First-principles data

Crystal, Symmetry, System, Method, Remark, Result, experimental value
SrCuPdF6, P312, -, r²SCAN, -, calculated smallest direct gap 1.18 eV, -
Si5Sn, Cmmm, -, OFR2, doubtful: it includes the strain energy of another functional's geometry, ΔHf 0.63 eV atom⁻¹, -
Ta2CoAl3, P63/mmc, "(10-10) face, film thickness 8.8 Å", GGA-PBEsol, -, work function Φ 4.11 eV, -
ThPaO4, R-3m, -, r²SCAN, -, magnetic moment per atom 0.17 μ_B/atom, -
C5H3CuIN3S, P21/c, -, r2SCAN+rVV10, -, elastic tensor component C44 6.7 GPa; elastic tensor component C55 12.3 GPa; elastic tensor component C66 5.8 GPa; elastic tensor component C15 -10.4 GPa; elastic tensor component C25 -10.3 GPa; elastic tensor component C35 -6.0 GPa, -
CaMn2F6, P42/mnm, -, r2SCAN+U, -, largest magnetic moment from the spin density integrated over an atomic sphere 4.27 μB; relative energy of the lowest-lying non-altermagnetic spin structure (lowest altermagnet taken as zero) 0.0 meV per magnetic atom, -
HfVS2Se2, Cm, -, rVV10, -, ΔHf -1.10 eV atom⁻¹, -
Ca5B3O9F, Cm, -, vdW-DF, doubtful, harmonic mean of the directional hole effective masses 3.040 m₀, -
Sc2AuAlC, P4/mmm, -, r²SCAN, -, Sc 3d electron count per atom (filled states) 1.8; band center ε_3d − EF of occupied Sc states -2.57 eV; Au 5d electron count per atom (filled states) 9.6; band center ε_5d − EF of occupied Au states -5.06 eV; Al 3p electron count per atom (filled states) 2.2; C 2p electron count per atom (filled states) 3.7, -
SrPd3Ge, Imma, -, r²SCAN, -, ρ 7.656 g/cm3; ⟨dNN⟩ 2.606 Å; lattice parameter along the a axis 5.652 Å; length of lattice vector b 9.099 Å; cell parameter along the c axis 8.089 Å; average Sr-site bond length (15 nearest neighbors) 3.415 Å, -
Ca5MgTe6, C2/m, Mg vacancy (VMg), r2SCAN+rVV10 with HSE06 band edges, -, unpaired electron count at charge -1 1; unpaired electron count at charge -2 0.00, -
Ba6Bi3O2, I4/mmm, "(103) face, terminated by Bi over 2 Ba", r2SCAN+rVV10, -, work function Φ 3.47 eV, -
Ta4CoRh, P4/mcc, -, r²SCAN, -, interband imaginary permittivity ε″ at 0.5 eV 102; interband imaginary permittivity ε″ at 0.75 eV 74; interband imaginary permittivity ε″ at 1 eV 50; interband imaginary permittivity ε″ at 1.25 eV 44; interband imaginary permittivity ε″ at 1.5 eV 43; interband imaginary permittivity ε″ at 2 eV 27, -
Sr2CaMg3, P4/mmm, -, r²SCAN, -, interband imaginary permittivity ε″ at 3 eV 4.6; interband imaginary permittivity ε″ at 5 eV 1.6, -
tetragonal BaTiO3, P4mm, -, r2SCAN+rVV10, -, cell volume per atom 12.8 Å³/atom, volume = 12.85 Å³/atom (diffraction)
Na3In(PO4)2, C2/m, -, r²SCAN, -, minimum P–O interatomic distance 1.51 Å; minimum In–O interatomic distance 2.14 Å; minimum Na–O interatomic distance 2.26 Å, -
Hf3CPN, P-3m1, -, r²SCAN, -, reflectivity at 450 nm 42 %; reflectivity at 550 nm 52 %; reflectivity at 633 nm 64 %; reflectivity at 650 nm 66 %, -
Mg2Ag2Ga, C2/m, -, r²SCAN, -, elastic tensor component C11 136 GPa; elastic tensor component C12 36.8 GPa; elastic tensor component C13 54.4 GPa; elastic tensor component C22 106 GPa; elastic tensor component C23 42.1 GPa; elastic tensor component C33 133 GPa, -
C13H13F3O2, P-1, -, r2SCAN+rVV10, -, F 2p electron count per atom (filled states) 5.1; centroid of the occupied F 2p PDOS (E_VBM = 0) -5.91 eV, -
cubic ScPdSb(110) covered by zircon-type HfSiO4(101), -, -, r2SCAN+rVV10, -, work of interfacial separation 1.39 J m-2; minimum atom–atom distance between film and substrate 2.11 Å; interface dipole potential step ΔV -1.62 eV, -
GaAl7O12, R-3, interstitial Li, "r2SCAN, against HSE06's band edges", -, "donor transition level below the conduction band minimum 1.11 eV; min(ET − EV, EC − ET) for the deepest defect level 1.11 eV", -
Ba2Au2Zn15, R-3m, -, r²SCAN, -, calculated band gap 0.00 eV, -
CsAcS2, R-3m, -, r2SCAN+rVV10, -, conduction-band effective mass parallel to the ab plane 0.53 m₀; me* along c 0.58 m₀, -
SrCaZnAs2, Cmc21, -, r2SCAN+rVV10, without LO-TO splitting, highest phonon wavenumber at q = 0 (without LO–TO splitting) 263 cm-1, -
Sr3Rh7Si2, R-3m, -, r²SCAN, -, real part of the dielectric function at 633 nm -9.5; imaginary part of the dielectric function at 633 nm 17, -
Ti3Ir2CoAl3, P-62m, -, GGA-PBEsol, -, lowest optical-branch frequency at the BZ center (negative for an imaginary mode) 93.26 cm-1, -
lanthanum copper oxysulfide, P4/nmm, electron carriers, HSE06 + SOC, -, peak relaxation-time-normalized power factor at 300 K 5.5 ×10¹⁰ W/(m K² s); peak relaxation-time-normalized power factor at 600 K 20 ×10¹⁰ W/(m K² s); peak relaxation-time-normalized power factor at 900 K 44 ×10¹⁰ W/(m K² s), -
TiTaO4, P21/c, -, r2SCAN+U, -, abs(m_spin) on Ti (SOC) 0.69 μB, -
strontium dialuminate, C2/c, "substitutional Si on the Al site (SiAl), 8f (0.17, 0.09, 0.79), growth conditions giving the lowest defect formation energy", r2SCAN with HSE06 band edges, further charges may be stable, formation energy at the VBM for charge state +1 -3.18 eV; formation energy at the VBM for charge state -1 7.52 eV, -
Ra2CmMoO6, I4/mmm, -, r2SCAN+U, -, EFG tensor eigenvalue Vzz for Ra -8.41 ×10²¹ V/m²; Ra-site field-gradient asymmetry parameter 0.00; EFG tensor eigenvalue Vzz for Mo 6.00 ×10²¹ V/m²; Mo-site field-gradient asymmetry parameter 0.00; unsigned quadrupole coupling constant (QCC) of Mo 3.19 MHz; position of the highest-frequency peak in the molybdenum NQR spectrum 0.957 MHz, -
MgZrV2O6, P1, -, HSE, -, magnitude of the largest V magnetic moment within atomic spheres 1.52 μB, -
Mg2HgS3, Fdd2, at 300 K, r²SCAN, -, median mean free path (MFP) of heat-conducting phonons 22 nm; v_median of heat-carrying phonons 1.8 km/s; median heat-carrier lifetime 19 ps, -